Calculated properties

Compound & Symmetry & Case & Method & Result & measured \\
\hline
TiTe2 & Fd-3m, cubic & - & PBEsol & lowest optical phonon at the zone centre (negative if imaginary) 74.93 cm⁻¹; mean linear thermal expansion coefficient at 300 K 13.93 10⁻⁶/K; mean Grüneisen parameter at 300 K 1.182; heat capacity at constant pressure at 300 K 74.04 J/(mol K); entropy at 298.15 K 121.47 J/(mol K) & - \\
Sc5ZrN6 & C2/m, monoclinic & - & r²SCAN & energy above hull 0.0 meV/atom; cohesive energy 6.73 eV/atom; states at Fermi level 0.13 per eV per atom; unenhanced Sommerfeld coefficient 3.6 mJ/(mol K²); density 4.83 g/cm³ & - \\
baddeleyite-type ScOF & - & - & r²SCAN & isochoric heat capacity (50 K) 4.8 J/(mol K); isochoric heat capacity (100 K) 20.1 J/(mol K); isochoric heat capacity (200 K) 45.9 J/(mol K); isochoric heat capacity (298 K) 58.5 J/(mol K); isochoric heat capacity (600 K) 69.9 J/(mol K); isochoric heat capacity (1000 K) 72.9 J/(mol K) & - \\
Ba2SrGa2Si2 & Immm, orthorhombic & - & r²SCAN & energy above hull 2 meV/atom; cohesive energy 3.55 eV/atom; states at Fermi level 0.29 per eV per atom; unenhanced Sommerfeld coefficient 4.76 mJ/(mol K²); density 4.53 g/cm³ & - \\
Ti2SiPTe2 & P-4m2 & - & PBEsol+DMFT & electronic heat capacity coefficient γ 5.652 mJ/(mol K²) & - \\
Zr4Pt2N & Fd-3m, cubic & - & r2SCAN+rVV10, harmonic, at constant volume & harmonic heat capacity at 298 K by r2SCAN 159.6 J/(mol K) & - \\
Ba2Mg4CoPt & Pm, monoclinic & - & PBEsol+DMFT & electronic heat capacity coefficient γ 21.584 mJ/(mol K²) & - \\
NbRhSi & Pnma & - & r²SCAN & vibrational entropy (50 K) 3.6 J/(mol K); vibrational entropy (100 K) 18.6 J/(mol K); vibrational entropy (200 K) 50.7 J/(mol K); vibrational entropy (298 K) 75.6 J/(mol K); vibrational entropy (600 K) 124.2 J/(mol K); vibrational entropy (1000 K) 161.7 J/(mol K) & - \\
CoPtCu & I4mm, tetragonal & (1 0 0) surface, film thickness 10.6 Å & PBEsol+DMFT & electronic heat capacity coefficient γ 62.19 mJ/(mol K²) & - \\
TaPd12In3 & P4/mmm & - & r²SCAN & energy above hull 7 meV/atom; cohesive energy 4.54 eV/atom; states at Fermi level 0.34 per eV per atom; unenhanced Sommerfeld coefficient 13.0 mJ/(mol K²); density 11.85 g/cm³; formation energy with spin-orbit coupling -0.515 eV/atom & - \\
Cr2Tl & I4/mmm, tetragonal & - & PBEsol+DMFT & electronic heat capacity coefficient γ 11.169 mJ/(mol K²) & - \\
GaAl2As3 & C222_1, orthorhombic & - & PET-OMAD-S (machine-learned potential) & lowest optical phonon at the zone centre (negative if imaginary) 69.87 cm⁻¹; mean linear thermal expansion coefficient at 300 K 4.465 10⁻⁶/K; mean Grüneisen parameter at 300 K 0.539; heat capacity at constant pressure at 300 K 135.60 J/(mol K); entropy at 298.15 K 179.94 J/(mol K) & - \\
La2MgPd3P4 & P-4m2, tetragonal & - & r²SCAN & energy above hull 79 meV/atom; cohesive energy 4.61 eV/atom; states at Fermi level 0.32 per eV per atom; unenhanced Sommerfeld coefficient 7.5 mJ/(mol K²); density 6.64 g/cm³ & - \\
HfTi2Nb & P21/m & - & r²SCAN & energy above hull 88 meV/atom; cohesive energy 5.47 eV/atom; states at Fermi level 1.07 per eV per atom; unenhanced Sommerfeld coefficient 10.12 mJ/(mol K²); density 8.13 g/cm³; formation energy with spin-orbit coupling 0.072 eV/atom & - \\
In2Si2O7 & Fd-3m, cubic & - & r²SCAN & volume at 300 K 9.65 Å³/atom; density at 300 K 6.22 g/cm³; static bulk modulus 263 GPa; bulk modulus at 0 K 255 GPa; bulk modulus at 300 K 251 GPa; heat capacity at constant pressure at 300 K 189 J/(mol K) & In2Si2O7 (C2/m): volume = 11.89 Å³/atom (300 K, diffraction), density = 5112 kg/m³ \\
Zr3AgN & Cmcm & - & r2SCAN, harmonic, at constant volume & harmonic heat capacity at 298 K by r2SCAN 111.5 J/(mol K) & - \\
Cr5Co3 & Cmmm & - & PBEsol+DMFT & electronic heat capacity coefficient γ 46.776 mJ/(mol K²) & - \\
YIrB4 & I4/mmm & - & r²SCAN & energy above hull 0.0 meV/atom; cohesive energy 6.71 eV/atom; states at Fermi level 0.14 per eV per atom; unenhanced Sommerfeld coefficient 1.98 mJ/(mol K²); density 8.17 g/cm³; formation energy with spin-orbit coupling -0.702 eV/atom & - \\
Y2SiP & Cmcm, orthorhombic & - & r²SCAN & energy above hull 19 meV/atom; cohesive energy 5.44 eV/atom; states at Fermi level 0.29 per eV per atom; unenhanced Sommerfeld coefficient 2.72 mJ/(mol K²); density 4.37 g/cm³ & - \\
ScMg4Pd5 & P4/mmm, tetragonal & - & r²SCAN & energy above hull 5 meV/atom; cohesive energy 3.90 eV/atom; states at Fermi level 0.39 per eV per atom; unenhanced Sommerfeld coefficient 9.2 mJ/(mol K²); density 6.92 g/cm³ & - \\
D022 VPt3 & - & under biaxial strain of -2.4% in the (001) plane & PBEsol+DMFT & electronic heat capacity coefficient γ 16.024 mJ/(mol K²) & - \\
ordered In0.5Al0.5Se & I4/mcm, tetragonal & - & r2SCAN+rVV10 & energy above hull 0.0 meV/atom; cohesive energy 3.78 eV/atom; states at Fermi level 0.05 per eV per atom; unenhanced Sommerfeld coefficient 0.26 mJ/(mol K²); density 4.96 g/cm³ & - \\
Y2ScMgC & P4/mmm & - & r²SCAN & energy above hull 17 meV/atom; cohesive energy 4.65 eV/atom; states at Fermi level 0.83 per eV per atom; unenhanced Sommerfeld coefficient 9.80 mJ/(mol K²); density 3.73 g/cm³ & - \\
V5P2N & Pbam, orthorhombic & element: V & r2SCAN, harmonic & ratio of the lowest phonon gap's upper edge to its lower (1 if there is no gap) by r2SCAN 1.02; zero-point energy by r2SCAN 58.8 meV per atom; vibrational entropy at 298 K by r2SCAN 152.8 J/(mol K); mean frequency of V's vibrations by r2SCAN 257 cm⁻¹; mean force constant of V by r2SCAN 223 N/m; root-mean-square displacement of V along one axis at 0 K by r2SCAN 0.0382 Å & - \\